Task: estimate the HSE12 result for PbFeO3 (Pm-3m).
Answer: density of electronic states g(E) within roughly 0.2 eV on either side of the Fermi level 0.107 states/eV per atom, degree of spin polarisation around EF 55.52 % and largest local magnetic moment (spin contribution) 3.765 μB
Measurements on PbFeO3 (charge-ordered orthorhombic perovskite superstructure, Cmcm) find an ordered moment of 3.8 μB (for Fe, 2 K, neutron powder diffraction).

Q: What does HSE06 hybrid DFT give for B2 NiAl (Pm-3m) (+2% uniaxial strain along [110], other dimensions held)?
A: The density of electronic states g(E) within roughly 0.2 eV on either side of the Fermi level is 0.304 states/eV per atom, the average electron speed at the Fermi level is 9.563 10⁵ m/s, the energy relative to the unstrained structure is 4.274 meV/atom and the longitudinal stress in uniaxial tension (+) or compression (−) is 5.703 GPa.

Task: estimate the HSE06 hybrid DFT result for MgZrIrCo (F-43m).
Answer: density of electronic states g(E) within roughly 0.2 eV on either side of the Fermi level 0.091 states/eV per atom

Task: estimate the DFT (PBEsol) result for Zr6CuGa2 (P-62m).
Answer: density of electronic states g(E) within roughly 0.2 eV on either side of the Fermi level 1.119 states/eV per atom

Task: estimate the OFR2 result for Hf2MoC3 (P-3m1).
Answer: density of electronic states g(E) within roughly 0.2 eV on either side of the Fermi level 0.228 states/eV per atom

Task: estimate the LAK result for zinc blende tantalum monocarbide.
Answer: density of electronic states g(E) within roughly 0.2 eV on either side of the Fermi level 0.300 states/eV per atom and average electron speed at the Fermi level 7.968 10⁵ m/s

Task: estimate the DFT-LDA result for VNb2TaSi4 (Pmmm) (under 12 GPa).
Answer: density of electronic states g(E) within roughly 0.2 eV on either side of the Fermi level 0.559 states/eV per atom

Q: What does SG4 give for HfPtAu7 (Imm2)?
A: The density of electronic states g(E) within roughly 0.2 eV on either side of the Fermi level is 0.492 states/eV per atom.

Task: estimate the r2SCAN meta-GGA result for Nb3Rh (Pm-3n).
Answer: density of electronic states g(E) within roughly 0.2 eV on either side of the Fermi level 0.657 states/eV per atom, G_VRH 93.67 GPa, Young's modulus (Voigt–Reuss–Hill average) 245.3 GPa, elastic constant C11 400.6 GPa, elastic constant C12 121.5 GPa and elastic constant C44 71.35 GPa

Q: What does HSE06 hybrid DFT give for the (100) surface of CaGa3Al (I4mm) (10.8 Å film)?
A: The density of electronic states g(E) within roughly 0.2 eV on either side of the Fermi level is 0.282 states/eV per atom.

Q: What does WC give for MgIn3 (I4/mmm)?
A: The density of electronic states g(E) within roughly 0.2 eV on either side of the Fermi level is 0.403 states/eV per atom and the average electron speed at the Fermi level is 12.17 10⁵ m/s.

Task: estimate the r²SCAN+rVV10 result for the (100) surface of Mg4RhNi (I422) (12.4 Å thick layer) (remark: doubtful).
Answer: density of electronic states g(E) within roughly 0.2 eV on either side of the Fermi level 0.401 states/eV per atom